Within r2SCAN, the AgBiCu$_2$F$_8$(112) surface (space group I422) (outermost layer F, subsurface F, F, F and AgBiCu$_2$, from the bulk band edges) is found to have a surface electron affinity of 5.36 eV.
La$_6$Ge$_3$TeSe$_2$ (space group C2/m) was studied in r2SCAN+rVV10, where its volume equals 30.7 Å³ per atom.
Within AM05, MgZrCu$_4$ (space group F$\bar{4}$3m) is found to have a computed band gap of 0.00 eV.
the hexagonal CuScO$_2$(11$\bar{2}$0)/TiO$_2$(112) (I4$_1$/amd) heterojunction was studied in r2SCAN+rVV10 with HSE06 band edges, where its valence offset (film less substrate) equals 2.07 eV and its conduction offset (film less substrate) equals 2.13 eV.
Within PET-OMat-S+D3(BJ) (machine-learned potential), Sc$_2$YAl$_2$N$_5$ (space group R3m) ((0001)-plane biaxial strain: -1.5%) is found to have a lowest optical phonon at the zone centre (negative if imaginary) of 114.5 cm⁻¹.
Li$_2$SnN$_2$ (space group P$\bar{3}$m1) was studied in r2SCAN, where its computed band gap equals 2.54 eV.
Experimentally, VRh3 (Pm-3m) has a volume of 13.55 Å³/atom (diffraction). Within vdW-DF-C09, VRh$_3$ (space group Pm$\bar{3}$m) is found to have a volume of 13.3 Å³ per atom.
Within r2SCAN+D3(BJ), a neutral missing selenium atom (VSe) in TiSnS$_2$Se$_2$ (space group P$\bar{3}$m1) (54-atom supercell) is found to have a net spin moment of the cell of 0.000 μB and a largest spin moment on one atom of 0.066 μB.
the brownmillerite-type Sr$_2$MnGaO$_5$(110) surface (outermost layer half a plane of Mn, subsurface SrO) was studied in r2SCAN+U, where its moment within spheres of topmost atoms (Mn) equals 3.68 μB.
CeIrAl4Si2 (space group P4/mmm) was studied in mBEEF (remark: doubtful), where its energy of formation equals -0.68 eV per atom.
A missing sulfur atom (VS) in K$_3$HgInS$_4$ (space group P2$_1$2$_1$2$_1$) was studied in the study of a defect in HSE06 (with r2SCAN's lattice and size correction), where its defect's donor level by HSE06, below the conduction-band bottom equals 1.83 eV and its distance of the anion vacancy's deepest level from a band edge, by HSE06 equals 1.06 eV.
Within r2SCAN+rVV10, RbKTl2Te2 (space group P-3m1) is found to have a nearest neighbours (Tl–Te) of 3.32 Å, a nearest neighbours (K–Tl) of 3.72 Å and a nearest neighbours (Rb–K) of 3.76 Å.
Within r2SCAN+rVV10 shifted to the HSE06 gap, Tl$_3$PmEr$_2$Se$_6$ (space group C2/m) (remark: 4f levels left out) is found to have a computed onset above band gap of 1.10 eV, an onset of direct absorption at 10 per μm of 3.39 eV, a direct absorption at 589 nm of 0.016 per μm and an efficiency of an ideal solar cell 0.5 μm thick by direct absorption of 4.3 %.
Within r2SCAN, Fe6CoIrPt (space group P-3m1) is found to have a density of 11.35 g/cm³, an energy above competing phases of 23 meV/atom, a cohesive energy of 5.24 eV/atom and a states at Fermi level of 0.46 per eV per atom.
Within r2SCAN+D3(BJ), a nanosheet of TaFeTe$_2$ (space group P3m1) (thickness of 3 layers) is found to have a cleavage energy of 0.44 J/m².
AuSb$_2$Xe$_2$F$_{12}$ (space group P$\bar{1}$) was studied in r2SCAN+rVV10, where its distance to the next valence band of its spin equals 0.63 eV.
BaSrGe (space group F-43m) (on the lattice of BaSrSi) was studied in r2SCAN, where its mean distance to the nearest neighbour equals 3.394 Å and its mean distance from the Ge site to its 8 nearest neighbours equals 3.394 Å.
holmium tetraboride (space group P4/mbm) was studied in r2SCAN, where its energy of formation equals -0.67 eV per atom.
C28H30O2S2 (space group P-1) was studied in r2SCAN+rVV10, where its computed band gap equals 0.92 eV.
Fe$_4$Al$_3$Ge (space group P4/mmm) was studied in PET-OMat-S (machine-learned potential), where its shear modulus (Hill average) equals 86.24 GPa, its Young's modulus (Hill average) equals 220.6 GPa, its elastic constant C11 equals 240.8 GPa, its elastic constant C12 equals 128.9 GPa, its elastic constant C13 equals 128.4 GPa and its elastic constant C33 equals 244.1 GPa.
Co2Ni9Ga (space group P4/mmm) was studied in r2SCAN, where its plasma frequency equals 5.02 eV, its rms Fermi velocity equals 3.84 ×10⁵ m/s, its resistivity times mean free path equals 9.91 ×10⁻¹⁶ Ω m², its lowest plasma frequency equals 4.39 eV, its highest plasma frequency equals 5.31 eV and its resistivity times mean free path along best axis equals 8.67 ×10⁻¹⁶ Ω m².
CeY$_2$NpO$_8$ (space group Pmmm) was studied in HSE06, where its computed least direct gap equals 2.20 eV.
Within r2SCAN+rVV10, Nb$_2$S$_9$ (space group P$\bar{1}$) (T = 600 K) is found to have a cubic forces at classical thermal displacements percent of harmonic of 23, a four phonon percent of heat carrying phonons scattering of 21 and a tunnelling percent of conductivity of 17.
CdHg$_3$S$_3$Te (space group R3m) was studied in N12 (remark: without LO-TO splitting), where its top optical phonon equals 253 cm⁻¹.
trimanganese silicide (space group I4/mmm) was studied in r2SCAN, where its absorption of a small sphere in water (400 to 700 nm) equals 11 μm²/μm³ and its absorption of a small sphere in water (700 to 1350 nm) equals 4.2 μm²/μm³.
cubic BP(110) covered by NaTl-type LiGa(110) was studied in r2SCAN+rVV10 with HSE06 band edges (remark: this method failed a lab check: a barrier's change between two metals on one substrate), where its electron barrier equals 1.32 eV and its hole barrier equals 0.63 eV.
cotunnite-type lead bromide (space group Pnma) was studied in r2SCAN+rVV10 shifted to the HSE06 gap, where its onset of direct absorption at 1 per μm equals 4.18 eV, its computed onset above band gap equals 0.12 eV, its onset of direct absorption at 10 per μm equals 4.28 eV, its direct absorption at 589 nm equals 0.00 per μm and its efficiency of an ideal solar cell 0.5 μm thick by direct absorption equals 0.0 %.
GdReH$_9$ (space group P6$_3$/mmc) was studied in r2SCAN, where its distance to the next valence band of its spin equals 0.00 eV.
the silicon disulfide(112) surface (space group I4$_1$22) was studied in r2SCAN, where its surface energy equals 0.28 J/m².
a tetragonal BiOF(001)/orthorhombic Gd$_3$GaO$_6$(110) junction was studied in r2SCAN+rVV10, where its work of separation equals 0.75 J/m², its shortest distance across equals 2.29 Å and its interface dipole equals 0.26 eV.
Within r2SCAN+rVV10, the HfTaNiSi$_2$(010) surface (space group C2/m) (5.7 Å thin film) (remark: doubtful: it includes the strain energy of another functional's geometry) is found to have a surface energy of 2.83 J/m².
Cu2SnCl6 (space group R3) (+3% biaxial strain in the (0001) plane, other dimensions held) was studied in TASK, where its computed band gap equals 1.11 eV.